[r2SCAN+rVV10] Y₂SbO₅ (P1̄, no. 2): formation energy = -3.09 eV per atom
[HSE] Ba₃GeO₅ (I4/mcm, no. 140), (1 1 2) surface, top layer half a plane of Ba, then O, from the bulk band edges: surface ionization energy = 3.17 eV
[r²SCAN] Pt₂CuSi₄ (Cc, no. 9): states at Fermi level with spin-orbit coupling = 0.22 per eV per atom, cohesive energy with spin-orbit coupling = 4.99 eV/atom
[r²SCAN] Pr₃Si₂S₈Cl (C2/c, no. 15): electron mass (at 4° from the normal to the ab plane) = 1.4 m_e, electron mass (along b) = 1.8 m_e, electron mass (at 4° from a) = 2.4 m_e
[HSE] In2SnPb (I-4m2) (remark: without LO-TO splitting): highest zone-center phonon = 102 cm⁻¹
[r2SCAN+U] NiP2O6 (C2/c): volume = 11.1 Å³ per atom
[PET-MAD-S 1.6 (machine-learned potential)] IrIn6 (P4/mmm), +3% biaxial strain in the (110) plane: lowest optical phonon at the zone centre (negative if imaginary) = 12.41 cm⁻¹
[r2SCAN + spin-orbit coupling] Sr₃Cu₂Cd₂P₄ (P3̄m1, no. 164): valence spin splitting = 0.00 meV, valence spin splitting coefficient α = 0.00 eV Å, conduction spin splitting = 0.00 meV, conduction spin splitting coefficient α = 0.00 eV Å
[r2SCAN+rVV10] HgZn₂Te₃ (Cc, no. 9): mean phonon frequency (Hg) = 62 cm-1, mean phonon frequency (Zn) = 137 cm-1, mean phonon frequency (Te) = 115 cm-1
[rVV10] C₈H₁₂N₄ (P1̄, no. 2) (remark: without LO-TO splitting): highest zone-center phonon = 3067 cm⁻¹
[revPBE+D3] α-Bi₂O₃ (P2₁/c, no. 14): lattice constant a = 5.878 Å, lattice constant b = 8.074 Å, lattice constant c = 7.460 Å, cell angle β = 112.30 degrees; vs experiment: a = 5.849, b = 8.164, c = 7.504 Å (alpha, monoclinic, 300 K, synchrotron powder XRD, on the paper's own axes)
[HSE] Ba3Lu4O9 (R3), O 1s core level: binding energy from the valence band top = 526.11 eV
[r²SCAN] ZrCuSi₂ (P4/nmm, no. 129): field gradient Vzz (Zr) = 0.30 ×10²¹ V/m², field gradient's asymmetry (Zr) = 0.00, quadrupole coupling size (Zr) = 1.27 MHz, highest NQR line (Zr) = 0.381 MHz, field gradient Vzz (Cu) = 0.68 ×10²¹ V/m², field gradient's asymmetry (Cu) = 0.00
[GGA-PBEsol] BaCaMg₄Sb₂Bi₂ (Cm, no. 8) (remark: doubtful): electron effective mass = 0.31 electron masses
[mBEEF] antifluorite Mg₂Si, under biaxial strain of -1.5% in the (110) plane: volume = 20.3 Å³ per atom; vs experiment: unstrained Mg2Si (Fm-3m): volume 21.22 Å³/atom (diffraction)
[r²SCAN] Ti₂Fe₃Ir (P6₃/mmc, no. 194): sizes of spin moments (with spin-orbit coupling, Ti) = 0.94 μB, sizes of spin moments (with spin-orbit coupling, Fe) = 2.56 μB, sizes of spin moments (with spin-orbit coupling, Ir) = 0.37 μB, net spin moment (with spin-orbit coupling) = 5.34 μB per formula unit
[DFT-LDA] Ru₃NiAl₄ (Cmmm, no. 65): density of states within about 0.2 eV of the Fermi level = 0.529 states/eV per atom
[GGA-PBEsol] Sr₂FeNiO₆ (Fm3̄m, no. 225) (remark: doubtful): spin polarisation near the Fermi level = -22.81 %
[GGA-PBEsol] MgTaRu₂ (Fm3̄m, no. 225): lowest optical phonon at the zone centre (negative if imaginary) = 151.2 cm⁻¹, electron-phonon coupling constant λ = 0.340, electrons' mean free path at 300 K = 7.417 nm
[HSE] Ge₆S₂SeTe₃ (C2/m, no. 12): theoretical band gap = 0.49 eV
[r²SCAN] HfZrSi₄ (Amm2, no. 38): resistivity times mean free path along worst axis = 40.9 ×10⁻¹⁶ Ω m²
[r2SCAN + spin-orbit coupling] AgAlTeS (Cc), holes: Seebeck coefficient at 300 K (doping 1e+18 per cm³) = 489 μV/K, Seebeck coefficient at 300 K (doping 1e+19 per cm³) = 302 μV/K, Seebeck coefficient at 300 K (doping 1e+20 per cm³) = 175 μV/K, Seebeck coefficient at 300 K (doping 1e+21 per cm³) = 98 μV/K
[r2SCAN+U] MgFeGe₂O₆ (C2/c, no. 15): elastic constant (C44) = 72.9 GPa, elastic constant (C55) = 65.6 GPa, elastic constant (C66) = 50.3 GPa, elastic constant (C15) = 21.8 GPa, elastic constant (C25) = 27.0 GPa, elastic constant (C35) = 11.0 GPa
[HSE] Ce₂SeBr₂ (R3̄m, no. 166): theoretical band gap = 0.00 eV